Computed values

At the r²SCAN level, a (110) slab of LiBe2BO4 [I-42m] shows a surface energy of 1.25 J/m².

At the MACE-MPA-0+D3(BJ) (machine-learned potential) level, mercurous iodide [I4/mmm] shows an average volume per atom of 36.3 Å3/atom. Measurements on it find a volume of 35.39 Å³/atom (diffraction).

According to HSE06, La2GeMoO8 [I-4] has an optical dielectric constant of 4.01, an index of refraction of 2.00, an optical birefringence of 0.042, a below-gap reflectance of 0.112 and an electronic polarizability of 19.6 Å³ per formula unit.

At the HSE06+SOC level, hexagonal antiperovskite Ba3SbN [P63/mmc] shows an intrinsic σ/τ along the a axis at 900 K of 0.0016 ×10¹⁸ per Ω m s and an intrinsic σ/τ along c at 900 K of 0.0011 ×10¹⁸ per Ω m s.